Simulation summary

As measured, PbRb (I41/acd) has a volume of 42.93 Å³/atom (295 K, diffraction). r2SCAN+rVV10 gives tetragonal PbRb (space group I4<sub>1</sub>/acd) (spin-paired calculation) a volume of 43 Å³ per atom. PBE gives the orthorhombic GeNiPdSi(010) surface (space group Pmc2<sub>1</sub>) (6.1 Å thick film) a surface energy of 1.4 J/m². HSEsol predicts that CsAg2As (space group I41/amd) has a computed band gap of 1.4 eV. RPBE gives the Heusler GeMnNi<sub>2</sub>(210) surface an adsorption energy of H by RPBE of -0.58 eV, an adsorption energy of CH3 by RPBE of 0.49 eV and an adsorption energy of H less that of CH3 by RPBE of -1.07 eV. r2SCAN+D4 predicts that (SO2)(SF3)(SO3F) (space group P1) has a density of 2.32 g/cm³. r2SCAN+U predicts that monoclinic MnO (space group P2<sub>1</sub>/c) has a net magnetic moment of 0.0 μB per atom. r2SCAN+U gives orthorhombic CrVO4 (space group Cmcm) a largest altermagnetic splitting of 0.11 eV, a mean altermagnetic splitting of 0.021 eV and a lead of the best altermagnetic order over the best other of 2.2 meV per magnetic atom. PBE gives Nb3Ag (space group Pm-3m) a lowest optical phonon at the zone centre (negative if imaginary) of 133.0 cm⁻¹. derived from a sum over the Fermi surface (r2SCAN on LDA's structure, without spin-orbit coupling) predicts that monoclinic Ac<sub>2</sub>B<sub>2</sub>La<sub>4</sub>N<sub>7</sub> (space group C2/m) has a ratio of the highest to the middle plasma frequency of 2.9. PBEsol predicts that orthorhombic AsGaIn<sub>2</sub>Sb<sub>2</sub> (space group Imm2) (remark: doubtful: it includes the strain energy of another functional's geometry) has a formation energy of -0.1 eV per atom. In experiments on Ru2Th (Fd-3m), the volume is 18.67 Å³/atom (diffraction). r2SCAN+rVV10 gives cubic Laves phase Ru<sub>2</sub>Th a volume of 18 Å³ per atom. As measured, O12TeTl6 (R-3) has a volume of 13.32 Å³/atom (diffraction). r2SCAN gives rhombohedral O<sub>12</sub>TeTl<sub>6</sub> (space group R-3) a volume of 14 Å³ per atom. r2SCAN predicts that tetragonal KN<sub>2</sub>V (space group I-42d) has a density of 3.08 g/cm³, an energy above competing phases of -204 meV/atom and a cohesive energy of 4.72 eV/atom. r2SCAN, for the best-conducting or the mean polarisation predicts that tetragonal Bi<sub>2</sub>SnTe<sub>2</sub> (space group I4/mmm) has an energy of the lowest plasmon for the best-conducting or the mean polarisation of 5.56 eV. In the lab, CdLu2Se4 (Fd-3m) shows a density of 6.76 g/cm³ (spinel, X-ray density). r2SCAN+rVV10 predicts that spinel CdLu<sub>2</sub>Se<sub>4</sub> has a density of 6.80 g/cm³, an energy above competing phases of -5 meV/atom and a cohesive energy of 4.75 eV/atom. r2SCAN gives orthorhombic BCsNa<sub>2</sub>O<sub>3</sub> (space group Pmmn) a density of 3.93 g/cm³, an energy above competing phases of -18 meV/atom and a cohesive energy of 4.63 eV/atom. Experiment gives CsF6Nb (R-3) a volume of 18.22 Å³/atom (diffraction). r2SCAN0 gives rhombohedral CsF<sub>6</sub>Nb (space group R-3) a volume of 18 Å³ per atom. r2SCAN predicts that 1T-NbTe<sub>2</sub> has a largest atomic moment of 0.27 μB, a magnetisation of 0.00 T, a size of the spin polarisation at Fermi level of 0.0 % and a lead of parallel spins over the best other order of -4 meV per magnetic atom. PBE+D3(BJ) predicts that a sheet of CdF<sub>2</sub> (180°-twisted bilayer, F-on-F stacking) has a binding energy of the two layers of 0.102 J/m². As measured, Br2Mn (CdI2 type, P-3m1) has an ordered moment of 5 μB (for Mn). r2SCAN+U+rVV10 predicts that tetragonal Br<sub>2</sub>Mn (space group I-42d) has a largest atomic moment of 4.41 μB, a magnetisation of 0.00 T and a lead of parallel spins over the best other order of -39.9 meV per magnetic atom. r2SCAN+rVV10 predicts that RbNaO (space group P63/mmc) has a volume of 18 Å³ per atom. PET-OMAD-S (machine-learned potential) predicts that W4Ti (space group R-3m) has a shear modulus (Hill average) of 92.84 GPa, a Young's modulus (Hill average) of 247.8 GPa, an elastic constant C11 of 373.7 GPa, an elastic constant C12 of 191.2 GPa, an elastic constant C13 of 185.3 GPa and an elastic constant C33 of 377.5 GPa. r2SCAN gives tetragonal B<sub>2</sub>MgMn<sub>2</sub> (space group P4/mbm) a largest atomic moment of 3.03 μB, a magnetisation of 1.31 T, a size of the spin polarisation at Fermi level of 1 % and a lead of parallel spins over the best other order of 49 meV per magnetic atom. r2SCAN+rVV10 gives hexagonal ClO<sub>12</sub>P<sub>3</sub>Sr<sub>5</sub> (space group P6<sub>3</sub>/m) (remark: without LO-TO splitting) a highest zone-center phonon frequency of 1105 cm⁻¹.